| Element | Electron affinity (eV) |
|---|---|
| Pr | 0.11 |
| Ar | unbound |
| Pd | 0.56 |
| P | 0.75 |
| Rh | 1.14 |
| Ge | 1.23 |
| Mg | unbound |
| Na | 0.55 |
| Sn | 1.11 |
| B | 0.28 |